[PBEsol+DMFT] YMnAl3 (space group Pm-3m, No. 221): Sommerfeld coefficient γ = 4.960 mJ/(mol K²)
[r2SCAN] Fe2Co8Ni (space group C2/m): E above hull = 93 meV per atom, energy of cohesion = 4.70 eV/atom, Fermi-level density of states = 0.65 per eV per atom, Sommerfeld parameter γ from the bare DOS at EF = 16.8 mJ/(mol K²), theoretical density = 8.82 g/cm3
[r2SCAN, harmonic, at constant volume] chalcopyrite MgGeP2: r2SCAN harmonic phonon heat capacity at 298 K = 86.4 J/(mol K)
[PET-MAD, harmonic, at constant volume, on a structure that the potential relaxed and DFT didn't] Mg5CBi2 (space group Cmcm, No. 63): harmonic heat capacity at 298 K by a learned potential = 179.2 J/(mol K)
[r2SCAN] NiPt3Si8 (space group Pm-3m): linear CTE α_avg (300 K) = 9.360 10⁻⁶/K, Grüneisen coefficient at a temperature of 300 K = 1.858, constant-pressure heat capacity at 300 K = 270.4 J/(mol K), absolute entropy at 298.15 K = 310.9 J/(mol K)
[PET-OMAD-S (machine-learned potential)] Ag3In2GaO6 (space group C2/m, No. 12): linear CTE α_avg (300 K) = 7.876 10⁻⁶/K, Grüneisen coefficient at a temperature of 300 K = 1.174, constant-pressure heat capacity at 300 K = 247.9 J/(mol K), absolute entropy at 298.15 K = 306.1 J/(mol K)
[PBEsol+DMFT] TiAu4 (space group C2/m, No. 12): Sommerfeld coefficient γ = 6.205 mJ/(mol K²)
[r2SCAN] TiCuSn (space group P63mc, No. 186): constant-pressure heat capacity at 300 K = 72.3 J/(mol K), specific heat c at T = 300 K = 0.315 J/g·K, electronic contribution to the heat capacity = 1.2 J/(mol K)
[r2SCAN] CaAg2ZnIn (space group Imm2, No. 44): E above hull = 68 meV per atom, energy of cohesion = 2.58 eV/atom, Fermi-level density of states = 0.39 per eV per atom, Sommerfeld parameter γ from the bare DOS at EF = 4.65 mJ/(mol K²), theoretical density = 6.65 g/cm3
[r2SCAN] Zn2AlAsO6 (space group C2/c, No. 15): S_vib(50 K) = 7 J/(mol K), S_vib(100 K) = 34 J/(mol K), S_vib(200 K) = 99 J/(mol K), S_vib(298 K) = 161 J/(mol K), S_vib(600 K) = 304 J/(mol K), S_vib(1000 K) = 424 J/(mol K)
[PBEsol+DMFT] Pd7Cu (space group Fm-3m): Sommerfeld coefficient γ = 46.712 mJ/(mol K²)
[r2SCAN+rVV10] Ba2PbPaS6 (space group P21/c, No. 14): E above hull = 53 meV per atom, energy of cohesion = 5.04 eV/atom, Fermi-level density of states = 0.42 per eV per atom, Sommerfeld parameter γ from the bare DOS at EF = 9.9 mJ/(mol K²), theoretical density = 5.38 g/cm3, energy of formation including the spin-orbit interaction = -1.739 eV/atom
[r2SCAN+rVV10] Tl2PaPuS4 (space group P2/m, No. 10): E above hull = 92 meV per atom, energy of cohesion = 4.86 eV/atom, Fermi-level density of states = 0.30 per eV per atom, Sommerfeld parameter γ from the bare DOS at EF = 5.68 mJ/(mol K²), theoretical density = 7.90 g/cm3, energy of formation including the spin-orbit interaction = -1.371 eV/atom
[r2SCAN+rVV10] CaPdBi3 (space group Amm2, No. 38): E above hull = 84 meV per atom, energy of cohesion = 3.29 eV/atom, Fermi-level density of states = 0.41 per eV per atom, Sommerfeld parameter γ from the bare DOS at EF = 4.85 mJ/(mol K²), theoretical density = 9.12 g/cm3, energy of formation including the spin-orbit interaction = -0.425 eV/atom
[PBEsol+DMFT] MoGeSi (space group Fdd2, No. 43): Sommerfeld coefficient γ = 1.464 mJ/(mol K²)
[r2SCAN+rVV10] Al0.5Sc0.5O1.5 glass (remark: a learned potential made the glass): phonon entropy Sph (T = 300 K) = 1.84 k_B per atom, zero-point energy (ZPE) = 80.2 meV per atom
[r2SCAN+rVV10] Si0.93Zr0.07OxNy glass (N/(N+O) = 0.2) (remark: a learned potential made the glass; the cells have voids): phonon entropy Sph (T = 300 K) = 1.60 k_B per atom, zero-point energy (ZPE) = 104 meV per atom
[r2SCAN] Tm4Rh7Ge6 (space group Im-3m, No. 229): E above hull = 0.0 meV per atom, Fermi-level density of states = 0.47 per eV per atom, Sommerfeld parameter γ from the bare DOS at EF = 18.7 mJ/(mol K²), theoretical density = 10.73 g/cm3
[r2SCAN] CuTi4Se8 (space group F-43m): E above hull = 5 meV per atom, energy of cohesion = 4.49 eV/atom, Fermi-level density of states = 0.51 per eV per atom, Sommerfeld parameter γ from the bare DOS at EF = 15.7 mJ/(mol K²), theoretical density = 5.21 g/cm3
[a learned potential, harmonic, on a structure that the potential relaxed and DFT didn't] Zr2Be2In (space group P4/mbm, No. 127): first phononic band gap edge ratio from a machine-learned interatomic potential (upper/lower, 1 when there is no gap) = 1.95, zero-point energy from a machine-learned potential = 50.5 meV per atom, vibrational entropy at 298 K from a machine-learning potential = 123.0 J/(mol K)
[r2SCAN] Mg2Pt (space group Pnma, No. 62): E above hull = 26 meV per atom, energy of cohesion = 3.75 eV/atom, Fermi-level density of states = 0.30 per eV per atom, Sommerfeld parameter γ from the bare DOS at EF = 2.10 mJ/(mol K²), theoretical density = 7.47 g/cm3, energy of formation including the spin-orbit interaction = -0.680 eV/atom [measured: Mg2Pt (I4/mcm): formation enthalpy -195.6 kJ/mol, or -0.6758 eV/atom (powder, 298 K, solution calorimetry in tin)]
[PBEsol+DMFT] TiZr2C2 (space group Immm): Sommerfeld coefficient γ = 6.810 mJ/(mol K²)
[r2SCAN] PdAg4Au2 (space group Cmmm, No. 65): E above hull = 89 meV per atom, energy of cohesion = 3.21 eV/atom, Fermi-level density of states = 0.27 per eV per atom, Sommerfeld parameter γ from the bare DOS at EF = 4.48 mJ/(mol K²), theoretical density = 12.24 g/cm3, energy of formation including the spin-orbit interaction = -0.004 eV/atom
[r2SCAN+U] SrCa7Mn5Ti3O23 (space group P1, No. 1): E above hull = 40 meV per atom, Fermi-level density of states = 0.04 per eV per atom, Sommerfeld parameter γ from the bare DOS at EF = 3.9 mJ/(mol K²), theoretical density = 4.38 g/cm3